Calculated properties

## Al6NiCu5 (#65)
PET-OMat-S (machine-learned potential) results
lowest optical-branch frequency at the BZ center (negative for an imaginary mode): 12.20 cm-1

## MnSrGe (#129), +1% uniaxial strain parallel to [001]
PBEsol results
lowest optical-branch frequency at the BZ center (negative for an imaginary mode): 81.89 cm-1

## Sr2Ca2Zn2P2BiSb (Cm)
r2SCAN results
lowest optical-branch frequency at the BZ center (negative for an imaginary mode): 40.85 cm-1

## Al3Ni5 (#65), biaxially strained by +3% in the (010) plane
LDA results
lowest optical-branch frequency at the BZ center (negative for an imaginary mode): 111.5 cm-1

## SnCsH (#40), +0.75% shear, axes [010] and [100]
HSE06 results
lowest optical-branch frequency at the BZ center (negative for an imaginary mode): 31.53 cm-1

## C (Fd-3m), -1.2% uniaxial strain along [111]
LDA results
lowest optical-branch frequency at the BZ center (negative for an imaginary mode): 1324 cm-1
average electronic part of the relative permittivity: 5.753
directionally averaged long-wavelength refractive index: 2.398
birefringence (ne − no): -0.026
lab value: unstrained C (diamond, Fd-3m): electronic permittivity = 5.7 (square of refractive index), refractive index = 2.4 (optical); unstrained C (graphite, P63/mmc): size of the birefringence = 0.5 (single crystal)

## Zn3Ni2Nb (#123)
PET-OMat-S (machine-learned potential) results
lowest optical-branch frequency at the BZ center (negative for an imaginary mode): 113.0 cm-1

## Ca3SeC3 (#187), -2.25% uniaxial strain parallel to [0001]
SG4 results
lowest optical-branch frequency at the BZ center (negative for an imaginary mode): 78.53 cm-1

## IrGeSe (#4)
PET-OMAD-S (machine-learned potential) results
lowest optical-branch frequency at the BZ center (negative for an imaginary mode): 93.03 cm-1

## CuTaSi2 (#129), in the HfCuSi2 lattice
PET-OMat-S (machine-learned potential) results
lowest optical-branch frequency at the BZ center (negative for an imaginary mode): 87.62 cm-1

## wurtzite InAs, biaxially strained by -1.5% in the (0001) plane
r2SCAN results
lowest optical-branch frequency at the BZ center (negative for an imaginary mode): 41.11 cm-1
lattice thermal conductivity at 300 K, averaged over x, y and z: 26.79 W/(m·K)
phonon thermal conductivity perpendicular to the c-axis at 300 K: 26.10 W/(m·K)
lattice thermal conductivity parallel to c (300 K): 28.16 W/(m·K)
mean κ_lat of the monoisotopic crystal at T = 300 K: 26.84 W/(m·K)
lab value: InAs (P63mc): thermal conductivity = 14 W/(m K) (nanostructure, 70 nm, along c, 295 K, 3-omega on suspended single nanowires)

## ordered FrNaTe0.75Se0.25 (#107), under uniaxial strain of +3% in the [110] direction, other dimensions fixed
PET-MAD-S 1.6 (machine-learned potential) results
lowest optical-branch frequency at the BZ center (negative for an imaginary mode): 17.43 cm-1

## TaAlO4 (#15)
PBEsol results
lowest optical-branch frequency at the BZ center (negative for an imaginary mode): 112.0 cm-1
average electronic part of the relative permittivity: 5.137
directionally averaged long-wavelength refractive index: 2.267

## AlRhMo2 (#123)
PBEsol results
lowest optical-branch frequency at the BZ center (negative for an imaginary mode): 112.1 cm-1

## CuMgP (#186)
PBEsol results
lowest optical-branch frequency at the BZ center (negative for an imaginary mode): 114.0 cm-1

## ordered In0.25Al0.25Ga0.5As (#38)
PET-OMAD-S (machine-learned potential) results
lowest optical-branch frequency at the BZ center (negative for an imaginary mode): 39.65 cm-1

## Al7Ti (#225)
PBEsol results
lowest optical-branch frequency at the BZ center (negative for an imaginary mode): 128.7 cm-1

## BAlPSb (R3m)
PBEsol results
lowest optical-branch frequency at the BZ center (negative for an imaginary mode): 95.21 cm-1
lattice thermal conductivity at 300 K, averaged over x, y and z: 72.64 W/(m·K)
phonon thermal conductivity perpendicular to the c-axis at 300 K: 81.14 W/(m·K)
lattice thermal conductivity parallel to c (300 K): 55.62 W/(m·K)
mean κ_lat of the monoisotopic crystal at T = 300 K: 75.48 W/(m·K)

## ordered Ga0.5Al2.5N2P (#156), at p = 4.5 GPa
r2SCAN results
lowest optical-branch frequency at the BZ center (negative for an imaginary mode): 63.71 cm-1

## SnPd2Mg (#225)
PBEsol results
lowest optical-branch frequency at the BZ center (negative for an imaginary mode): 98.97 cm-1

## Cu2V3 (#139), at p = 9 GPa
PET-MAD-S 1.6 (machine-learned potential) results
lowest optical-branch frequency at the BZ center (negative for an imaginary mode): 157.3 cm-1

## Cs3RbAu2Sb2 (Pm)
MACE-MPA-0 (machine-learned potential) results
lowest optical-branch frequency at the BZ center (negative for an imaginary mode): 26.55 cm-1

## Zn5OSe4 (I-4m2)
HSE06 results
lowest optical-branch frequency at the BZ center (negative for an imaginary mode): 50.46 cm-1

## ordered LuSBr0.5I0.5 (#25)
r2SCAN+D3(BJ) results
remark: doubtful
lowest optical-branch frequency at the BZ center (negative for an imaginary mode): 45.84 cm-1

## ordered Ta0.5Nb0.5GeSi (#38)
PET-MAD-S 1.6 (machine-learned potential) results
lowest optical-branch frequency at the BZ center (negative for an imaginary mode): 134.2 cm-1

## ZrSe3 (#11), +1% uniaxial strain parallel to [010]
GFN1-xTB (tight binding) results
lowest optical-branch frequency at the BZ center (negative for an imaginary mode): 46.23 cm-1

## ordered KCuSe0.25S0.75 (#44)
PET-OMAD-S+D3(BJ) (machine-learned potential) results
lowest optical-branch frequency at the BZ center (negative for an imaginary mode): 67.62 cm-1

## SiC (#44), at p = 15 GPa
GFN1-xTB (tight binding) results
lowest optical-branch frequency at the BZ center (negative for an imaginary mode): 242.6 cm-1

## ScPS (#129)
r2SCAN results
remark: doubtful
lowest optical-branch frequency at the BZ center (negative for an imaginary mode): -325.8 cm-1

## Cu3NiMg2 (#166)
HSE06 results
lowest optical-branch frequency at the BZ center (negative for an imaginary mode): 88.80 cm-1

## ordered Mg0.375Zn0.625S0.625Te0.375 (#156)
PBEsol results
lowest optical-branch frequency at the BZ center (negative for an imaginary mode): 18.52 cm-1
lattice thermal conductivity at 300 K, averaged over x, y and z: 3.997 W/(m·K)
phonon thermal conductivity perpendicular to the c-axis at 300 K: 5.074 W/(m·K)
lattice thermal conductivity parallel to c (300 K): 1.843 W/(m·K)
mean κ_lat of the monoisotopic crystal at T = 300 K: 4.102 W/(m·K)

## NiSiP (#216)
LDA results
lowest optical-branch frequency at the BZ center (negative for an imaginary mode): 231.8 cm-1